Calculated properties

DFT-r2SCAN predicts that the SrPt2Al(01-12) surface (R-3m) (terminated by Pt2Al over Sr) has a work function of 3.42 eV.
DFT-r2SCAN predicts that LaPdCuAl (R3m) has a bulk modulus of 81 GPa.
DFT-HSE06 gives Ni7PdAl4 (Pm) a calculated E_gap of 0.00 eV.
SevenNet-0 (machine-learned potential) gives Ca2LuRuO6 (C2/m) a bulk modulus of 145 GPa.
DFT-r2SCAN gives MgTi2Rh3 (P4/mmm) a resistivity × MFP, worst axis of 49.3 ×10⁻¹⁶ Ω m².
DFT-r2SCAN gives Sr2InSn (P4/mmm) an average volume per atom of 33.2 A^3/atom.
HSE06+BSE predicts that HfZrSi2O8 (I-4m2) has a binding energy of the lowest zero-momentum exciton of 0.927 eV, an energy of the first bright exciton of 6.065 eV, an E_onset (α = 10 μm⁻¹) of 5.979 eV, a reflectance at 589 nm of 10.82 % and an index of refraction n for 589 nm light of 1.980.
DFT-r2SCAN predicts that Ta2Mo5 (R-3m) has a bulk modulus of 255 GPa.
DFT-PBEsol gives Sc2ZrNiAu2Al3 (Amm2) an average volume per atom of 17.2 A^3/atom.
evGW0 from r2SCAN gives CaZrGeO5 (P-1) a minimum vertical QP gap in eigenvalue-only self-consistent GW with fixed W (evGW0) of 6.82 eV.
HSE06 with spin–orbit coupling gives Sr3CrN3 (P63/m) an intrinsic S at 300 K of -6 μV K⁻¹, an intrinsic S at 600 K of -10 μV K⁻¹ and an intrinsic S at 900 K of -12 μV K⁻¹.
DFT-PBEsol predicts that scheelite ZrGeO4 (biaxial ε∥ = +1.6%, (100) plane) (remark: without LO-TO splitting) has a highest-frequency Γ mode without LO–TO splitting of 753 cm-1. As measured, unstrained ZrGeO4 (I41/a) has a highest zone-centre phonon of 802 cm⁻¹ (powder, Raman spectroscopy).
MACE-MPA-0+D3(BJ) (machine-learned potential) gives Sb_{Te} in a sheet of Li2TeI6 (on 1 of 7 sublattice sites) a ΔE_sub of -0.68 eV.
r2SCAN with HSE06 band edges predicts that B_{O} in hafnon (HfSiO4) (optimal growth conditions for forming the defect) (remark: further charges may be stable) has a formation energy at the VBM for charge state +3 of -6.20 eV, a formation energy at the VBM for charge state 0 of 5.75 eV, a formation energy at the VBM for charge state -1 of 10.27 eV and a formation energy at the VBM for charge state -2 of 15.76 eV.
DFT-HSE06 predicts that a vacancy of O next to a vacancy of Si in alpha-quartz SiO2 (P3221) has a metastable (0/1+) thermodynamic transition level above the valence band edge of 1.21 eV and a metastable (0/1+) thermodynamic transition level below the conduction band edge of 6.57 eV.
r2SCAN+rVV10 gives Ba3Pd2Bi4 (C2/m) an unscreened Drude ħω_p of 2.69 eV, a lowest bare plasma energy over all polarisations of 1.72 eV, an energy of the lowest plasmon mode of 9.81 eV, a solar-weighted absorptance of an optically thick sample of 52 %, a visible light transmittance of a 10 nm film of 34 % and a hyperbolic window width of 0.00 eV.
EV93 predicts that the Ta5RhPt4(101) surface (P4/mmm) (8.3-Å-thick slab) has a DOS near EF (about ±0.2 eV) of 0.947 states/eV per atom.
DFT-r2SCAN predicts that Fe8Co2Si (C2/m) has a volume dependence of the magnetic moment, ∂ln m/∂ln V of 0.60 and a bulk modulus (K) of 180 GPa.
DFT-r2SCAN gives ZnSeO3 (P21/c) a calculated E_gap of 4.28 eV.
DFT-r2SCAN predicts that SrAgAs (P-62m) (for T = 300 K) has a cubic-to-harmonic force ratio in percent at classical thermal displacements of 21, a percent of heat-carrying phonon scattering due to four-phonon processes of 16 and a Wigner coherence term as a percentage of total κL of 19.
PET-OMAD-S (machine-learned potential) gives the (110) surface of Ta3W4Mo (P4/mmm) (6.8 Å film) a γ_surf of 3.18 J/m^2.
DFT-r2SCAN predicts that Ge7Si3 (R3m) has a ΔHf of 0.01 eV/atom.
DFT-r2SCAN predicts that Pr3ReO7 (Cmcm) has a size of the spin moment μS per rhenium atom with spin-orbit interaction, neglecting 4f moments of 0.81 μ_B and a net non-4f spin moment including spin–orbit interaction of 0.46 μB per formula unit.
DFT-HSE06 predicts that CoCu (P3m1) has a calculated E_gap of 0.00 eV.
r2SCAN+rVV10 gives CaIn2I4 (C2/m) an E_hull of 33 meV per atom, a crystal binding energy relative to isolated atoms of 2.96 eV/atom, a D_calc of 4.68 g/cc and a formation energy with SOC of -1.040 eV/atom.
DFT-r2SCAN gives TiTa2Sn (P4/mmm) an average volume per atom of 18.3 A^3/atom.
DFT-r2SCAN predicts that CaCr2Se4 (P2/m) (for T = 600 K) has a wavenumber below which modes carry 50% of the heat in a polycrystal with 100 nm grains of 82 cm-1 and a wavenumber below which modes carry 90% of the heat in a polycrystal with 100 nm grains of 166 cm-1.
DFT-r2SCAN gives CuZn7 (P-6m2) a ⟨ε2^inter⟩ (800–2500 nm) of 14.
DFT-r2SCAN gives Hf2(PO4)2(SeO4) (Cc) an E_hull of 0.0 meV per atom, a crystal binding energy relative to isolated atoms of 5.83 eV/atom, a D_calc of 4.33 g/cc and a formation energy with SOC of -2.525 eV/atom.
r2SCAN+rVV10 gives a BiOF(001)/GaS(0001) stack a work of separation of 0.282 J/m^2, a closest atomic contact across the interface of 2.96 angstrom and an interface dipole barrier of 0.118 eV.
DFT-r2SCAN gives W23Rh48Al (Pm) (spin polarization neglected) an average volume per atom of 14.3 A^3/atom.
DFT-r2SCAN predicts that LiC5H3O4N2·H2O (P1) (remark: signs depend on the cell's orientation) has a nonlinear optical coefficient d22 of -1.08 pm/V, a nonlinear optical coefficient d13 of -0.86 pm/V, a nonlinear optical coefficient d31 of 0.71 pm/V, a nonlinear optical coefficient d23 of -0.69 pm/V, a nonlinear optical coefficient d11 of -0.54 pm/V and a nonlinear optical coefficient d33 of 0.52 pm/V.